DFT results

Compound  Symmetry  System  Theory  Remark  Result  measured
alpha-MnSe  Fm-3m  -  r2SCAN meta-GGA  -  per-axis rms displacement of Mn atoms from equilibrium at 298 K 0.115 angstrom; per-axis rms displacement of Se atoms from equilibrium at 298 K 0.093 angstrom  -
monoclinic Rh2CuSe4  #12  -  r2SCAN meta-GGA  -  reflection dip wavelength λ_dip 700 nm; reflectivity at the dip 47 %  -
monoclinic SnMnTe4  #10  -  r2SCAN+rVV10  -  net magnetization 0.20 T; electron spin polarisation at εF 36 %  -
KSePS  Cc  -  DFT (PBEsol)  -  calculated density 2.673 g/cm3; average nearest-neighbor distance ⟨dNN⟩ 2.373 angstrom; unit-cell edge length a 12.53 angstrom; lattice parameter b 6.211 angstrom; lattice parameter c 5.936 angstrom; conventional-cell β 103.0 deg  -
rhombohedral TbLiSe2  #166  substitutional Mg on the Tb site (Mg_Tb)  HSE06 hybrid DFT  further charges may be stable; 4f levels left out  E(+/-) - E_VBM 0.23 eV; E_CBM - E(+/-) 2.08 eV  -
tetragonal SrSiP2  #122  -  r2SCAN shifted to the HSE06 gap  -  refractive index for 589 nm light polarised normal to the c axis 3.31; n (E ∥ c, λ = 589 nm) 3.02  -
triclinic Pt6BaB3  #1  -  r2SCAN meta-GGA  -  density of states at the Fermi level with spin-orbit coupling 0.27 per eV per atom  -
PbReO4F  C2/m  -  r2SCAN+rVV10  -  single-layer ionisation potential 7.54 eV; monolayer electron affinity χ 3.05 eV; monolayer thickness between outermost atomic centers 2.79 angstrom; basal spacing of the crystal 4.46 angstrom; shortest interatomic distance between layers 2.79 angstrom  -
olivine-type Ca2SiS4  -  conduction electrons  r2SCAN with spin–orbit coupling  -  maximum PF/τ at 300 K 8.7 ×10¹⁰ W/(m K² s); maximum PF/τ at 600 K 17 ×10¹⁰ W/(m K² s); maximum PF/τ at 900 K 25 ×10¹⁰ W/(m K² s)  -
rhombohedral V2O3  -  -  BEEF-vdW  -  unit-cell edge length a 4.952 angstrom; lattice parameter c 14.277 angstrom  a = 4.952, c = 14.003 Å (corundum, single crystal, metallic phase)
rhombohedral Al4Ga3  #166  -  r2SCAN meta-GGA  -  total magnetic moment per atom 0.00 μ_B/atom  -
monoclinic OsNa5O6  #12  -  r2SCAN meta-GGA  -  total magnetic moment per atom 0.00 μ_B/atom  -
hexagonal Bi3AgZr5  #193  -  r2SCAN meta-GGA  -  imaginary part of the interband dielectric function at 3 eV 12; imaginary part of the interband dielectric function at 5 eV 14  -
Cs2In2(Te4O10)(TeO3)2  P-1  -  revPBE  -  volume per atom 20.8 Å³/atom  volume = 17.95 Å³/atom (298 K, diffraction)
orthorhombic CuAs4S3Cl  #57  -  r2SCAN+rVV10  -  K0 17 GPa  -
Cd31SnSe24S8  P1  (210) surface  r2SCAN meta-GGA  -  surface energy 0.31 J m⁻²  -
HgSb2Se2Cl2  C2/m  -  r2SCAN+rVV10 shifted to the HSE06 gap  -  refractive index at 51° from [001] at a wavelength of 589 nm 3.30; 589 nm refractive index along an indicatrix axis inclined at 34° to a 3.44; RI at 589 nm (along b) 3.68  -
monoclinic VOsTe3 (100)  #11  -  r2SCAN+rVV10  -  work function 4.37 eV  -
phase Pi (Al3Si2O10H3)  -  -  r2SCAN meta-GGA  -  electron band mass 0.43 m0  -
AlPd2Cu  Fm-3m  -  HSE06 hybrid DFT  -  E_f -0.77 eV per atom  -
hexagonal Ta3TiSe6  #182  -  r2SCAN meta-GGA  -  net magnetization 0.059 T; electron spin polarisation at εF 80 %  -
orthorhombic Zn3AgBa  #42  -  r2SCAN meta-GGA  -  barium 5p occupation number per atom 6.0; band center ε_5p − EF of occupied Ba states -13.78 eV; silver 4d occupation number per atom 9.9; band center ε_4d − EF of occupied Ag states -5.09 eV; zinc 3d occupation number per atom 10; band center ε_3d − EF of occupied Zn states -7.46 eV  -
tetragonal AlAgGeSe4  #82  -  DFT (PBEsol)  -  K0 37 GPa  -
hexagonal RuZr6Te2  #189  -  PBEsol with spin–orbit coupling  -  unscreened plasma energy ħω_pl 3.4 eV; rms Fermi velocity √⟨v_F²⟩ 0.35 ×10⁶ m/s; D(EF) including both spins 0.76 per eV per atom; λep 0.57; electron–phonon transport coupling constant λtr 0.62; median phonon energy weighted by α_tr²F(ω)/ω 14 meV  -
YIr2Ga2  I4/mmm  -  r2SCAN meta-GGA  -  imaginary part of the interband dielectric function at 0.5 eV 35; imaginary part of the interband dielectric function at 0.75 eV 19; imaginary part of the interband dielectric function at 1 eV 13; imaginary part of the interband dielectric function at 1.25 eV 16; imaginary part of the interband dielectric function at 1.5 eV 17; imaginary part of the interband dielectric function at 2 eV 19  -
monoclinic GaCuBa2S4  #11  -  r2SCAN meta-GGA  -  distance to the convex hull 7 meV per atom; cohesive energy per atom 4.41 eV per atom; calculated density 4.57 g/cm3  -
triclinic TeSe2  #1  -  r2SCAN+rVV10  -  single-crystal elastic constant C11 27.5 GPa; single-crystal elastic constant C12 21.4 GPa; single-crystal elastic constant C13 9.8 GPa; single-crystal elastic constant C22 73.0 GPa; single-crystal elastic constant C23 24.1 GPa; single-crystal elastic constant C33 23.5 GPa  -
orthorhombic In3Na  #62  -  r2SCAN meta-GGA  -  calculated density 5.72 g/cm3; energy above the convex hull of competing phases -4 meV per atom; cohesive energy per atom 2.26 eV per atom; total density of states (TDOS) at EF 0.33 per eV per atom  -
tetragonal PtIr3Ba2Sb4  #115  -  r2SCAN meta-GGA  -  L* 71; CIE 1976 a* coordinate -1; b* coordinate in CIELAB colour space 7; CIE 1976 a,b chroma 7  -
Rb2TaCl6  I4/mmm  -  r2SCAN+rVV10  -  volume per atom 27.4 Å³/atom  -
orthorhombic NiPdGeSi (100)  #31  6.7 Å thin film  r2SCAN meta-GGA  -  work function 4.61 eV  -
tetragonal NiAg2Ba2O2Se2  #139  -  r2SCAN meta-GGA  -  Vzz at the Ag nucleus -1.83 ×10²¹ V/m²; asymmetry parameter of the electric field gradient at Ag 0.02; Vzz at the Ba nucleus 1.76 ×10²¹ V/m²; asymmetry parameter of the electric field gradient at Ba 0.00; Ba quadrupolar coupling constant CQ (absolute value) 10.1 MHz; maximum barium nuclear quadrupole resonance (NQR) frequency 5.04 MHz  -